r2SCAN gives a Nb<sub>2</sub>AlC/BeTe(110) Schottky junction a γ<sub>int</sub> of 0.83 J m-2. r2SCAN predicts that Ta2H3 in R-3c has a volumetric mass density of 14.09 g/cm^3, a decomposition energy (negative if stable) of 99 meV/atom, a cohesive energy of 4.66 eV/atom and a D(E<sub>F</sub>) of 0.21 per eV per atom. r2SCAN gives In<sub>4</sub>Rh<sub>5</sub>Mo in #123 a ΔE<sub>f</sub> of -0.4 eV/atom. r2SCAN predicts that SrTa<sub>2</sub>O<sub>11</sub>P<sub>2</sub> in #166 has a magnitude of the Ta quadrupole coupling constant of 670 MHz, a position of the highest-frequency peak in the tantalum NQR spectrum of 144 MHz, an electric field gradient V<sub>zz</sub> at P of -4.12 ×10²¹ V/m² and a P quadrupolar asymmetry parameter η<sub>Q</sub> of 0.00. HSE06+D3(BJ) gives 1T-titanium ditelluride (at the lattice parameters of TaTe<sub>2</sub>) a wavenumber of the lowest-lying optical phonon at the Brillouin zone centre (negative if imaginary) of 108.6 cm-1. r2SCAN predicts that the (10-10) surface of AlCuLu in #189 (6.0-Å-thick slab) has a work function of 3.4 eV. r²SCAN+rVV10 with HSE06 band edges gives the cubic Ca<sub>3</sub>SnO(100)/tetragonal SrO<sub>2</sub>(001) heterojunction an E<sub>v</sub>(Ca<sub>3</sub>SnO) - E<sub>v</sub>(SrO<sub>2</sub>) of 4.18 eV and an E<sub>c</sub>(Ca<sub>3</sub>SnO) - E<sub>c</sub>(SrO<sub>2</sub>) of -0.283 eV. HSE06 gives cubic Laves phase Co<sub>2</sub>Ti a volume of 12 A^3/atom. Experimentally, it has a volume of 12.55 Å³/atom (diffraction). r2SCAN gives Al<sub>3</sub>Ag<sub>7</sub>Sr<sub>2</sub> in #10 a L* of 84, a redness (a*) of 4, a CIELAB b* of 12 and a metric chroma C*<sub>ab</sub> of 13. r²SCAN+U predicts that CoCu<sub>3</sub>F<sub>8</sub> in #1 has a maximum sphere-projected spin moment of 2.59 μ_B. HSE06 gives MgAg<sub>2</sub>SiSe<sub>3</sub>S in #8 a computed electronic band gap of 1.9 eV. r2SCAN gives lead arsenite (PbAs<sub>2</sub>O<sub>4</sub>) in #14 a CBM effective mass of 0.94 m_0. r²SCAN+U gives FeK<sub>2</sub>P<sub>2</sub>O<sub>7</sub> in #113 an averaged K self-IFC of 43 N/m, an averaged Fe self-IFC of 186 N/m, an averaged P self-IFC of 1010 N/m and an averaged O self-IFC of 347 N/m. HSE06 predicts that the (110) surface of iridium tetrafluoride (IrF<sub>4</sub>) in #43 (outermost layer half a plane of F, subsurface half a plane of F and F, from the bulk band edges) has an E<sub>vac</sub> − E<sub>VBM</sub> of 9.0 eV. r²SCAN+rVV10 predicts that a-In–Al–Si–O (34.8 at.% In, 2.4 at.% Al, 2.4 at.% Si and 60.5 at.% O) (remark: a learned potential made the glass) has a specific mass of 6.45 g/cm^3. r²SCAN+rVV10 predicts that Tl<sub>2</sub>CdTe<sub>2</sub>O<sub>6</sub> in #12 has a ΔE<sub>hull</sub> of 85 meV/atom, a cohesive energy of 3.62 eV/atom, a volumetric mass density of 7.34 g/cm^3 and a SOC-corrected formation energy of -1.018 eV/atom. PBE0 gives C on B's site in h-BN in P63/mmc an E(+1/0) - E<sub>VBM</sub> of 4.00 eV and an E(0/−1) - E<sub>VBM</sub> of 5.77 eV. r2SCAN gives Mn<sub>2</sub>NpSi<sub>2</sub> in #139 a DOS at the Fermi level (SOC included) of 0.29 per eV per atom. r2SCAN predicts that lithium metaborate dihydrate (LiB(OH)<sub>4</sub>) in #61 has a second-order elastic constant C<sub>11</sub> of 79.9 GPa, a second-order elastic constant C<sub>12</sub> of 21.4 GPa, a second-order elastic constant C<sub>13</sub> of 36.8 GPa, a second-order elastic constant C<sub>22</sub> of 59.8 GPa, a second-order elastic constant C<sub>23</sub> of 23.6 GPa and a second-order elastic constant C<sub>33</sub> of 75.4 GPa. r²SCAN+rVV10 predicts that the (101) surface of SnCs<sub>2</sub>Br<sub>4</sub>I<sub>2</sub> in #139 (12.8-Å-thick slab) has an E<sub>vac</sub> − E<sub>VBM</sub> of 6.1 eV. r2SCAN predicts that Pd2HfS4 in I41/a has a shear modulus G of 42 GPa and an elastic modulus (E) of 113 GPa. r2SCAN gives Pt<sub>6</sub>TaMg<sub>5</sub> in #65 a width of the photon-energy range with hyperbolic dispersion of 0.00 eV and a ⟨ε<sub>2</sub>^inter⟩ (800–2500 nm) of 31. r2SCAN predicts that Cu6AuAl in P-6m2 has a N_3d(E<sub>F</sub>) of Cu in states/(eV·Cu atom) of 0.088, a N_5d(E<sub>F</sub>) of Au in states/(eV·Au atom) of 0.084 and a N_3p(E<sub>F</sub>) of Al in states/(eV·Al atom) of 0.44. r2SCAN gives Zn<sub>4</sub>B<sub>2</sub>O<sub>7</sub> in #5 a volume of 13 A^3/atom.